Calculated properties

[r2SCAN+U and HSE06] olivine-type cobalt(III) phosphate: ion-clamped dielectric constant = 4.18, ε_ionic = 9.27, refractive index n = 2.04, refractive index anisotropy (Δn) = 0.352, optical reflectivity at photon energies below Eg = 0.118, electronic polarizability volume = 8.23 Å³ per formula unit
[r2SCAN meta-GGA] epsilon-oxovanadium(V) phosphate in Cc: ion-clamped dielectric constant = 4.25, ε_ionic = 7.92, refractive index n = 2.06, refractive index anisotropy (Δn) = 0.163, optical reflectivity at photon energies below Eg = 0.120, electronic polarizability volume = 10.2 Å³ per formula unit
[HSE06 hybrid DFT] Nd2CoPtO6 in P21/c: ion-clamped dielectric constant = 5.34, refractive index n = 2.31, refractive index anisotropy (Δn) = 0.047, optical reflectivity at photon energies below Eg = 0.157, electronic polarizability volume = 17.4 Å³ per formula unit
[HSE06 hybrid DFT] Mg2MnSc3S8 in C2/m: ion-clamped dielectric constant = 6.47, refractive index n = 2.54, refractive index anisotropy (Δn) = 0.214, optical reflectivity at photon energies below Eg = 0.190, electronic polarizability volume = 45.6 Å³ per formula unit
[HSE06 hybrid DFT] Y(CN2)F in P21/m: ion-clamped dielectric constant = 3.67, refractive index n = 1.92, refractive index anisotropy (Δn) = 0.527, optical reflectivity at photon energies below Eg = 0.099, electronic polarizability volume = 6.83 Å³ per formula unit
[HSE06 hybrid DFT] FeRuO4 in P21/c: ion-clamped dielectric constant = 9.68, refractive index n = 3.11, refractive index anisotropy (Δn) = 0.042, optical reflectivity at photon energies below Eg = 0.264, electronic polarizability volume = 11.2 Å³ per formula unit
[r2SCAN and r2SCAN+rVV10] GaGeAsSe in P3m1: ion-clamped dielectric constant = 9.14, ε_ionic = 1.47, refractive index n = 3.02, refractive index anisotropy (Δn) = 0.417, optical reflectivity at photon energies below Eg = 0.253, electronic polarizability volume = 17.1 Å³ per formula unit
[HSE06 hybrid DFT] AgPdF6 in P-1: ion-clamped dielectric constant = 3.60, refractive index n = 1.90, refractive index anisotropy (Δn) = 0.148, optical reflectivity at photon energies below Eg = 0.096, electronic polarizability volume = 11.8 Å³ per formula unit
[HSE06 hybrid DFT] K5V3F14 in Cccm: ion-clamped dielectric constant = 2.09, refractive index n = 1.45, refractive index anisotropy (Δn) = 0.006, optical reflectivity at photon energies below Eg = 0.033, electronic polarizability volume = 21.4 Å³ per formula unit
[HSE06 hybrid DFT] InGa2N3 in Cc: ion-clamped dielectric constant = 5.82, refractive index n = 2.41, refractive index anisotropy (Δn) = 0.014, optical reflectivity at photon energies below Eg = 0.171, electronic polarizability volume = 11.2 Å³ per formula unit; vs measured: InGa2N3 (alloy, P63mc): electronic permittivity = 5.48 (film, NIR-UV spectroscopic ellipsometry)
[HSE06 hybrid DFT] CdZnSe2 in Pmn21: ion-clamped dielectric constant = 6.01, refractive index n = 2.45, refractive index anisotropy (Δn) = 0.028, optical reflectivity at photon energies below Eg = 0.177, electronic polarizability volume = 15.1 Å³ per formula unit
[HSE06 hybrid DFT] CuAu3Te2 in R-3m: ion-clamped dielectric constant = 9.79, refractive index n = 3.13, refractive index anisotropy (Δn) = 0.077, optical reflectivity at photon energies below Eg = 0.266, electronic polarizability volume = 28.6 Å³ per formula unit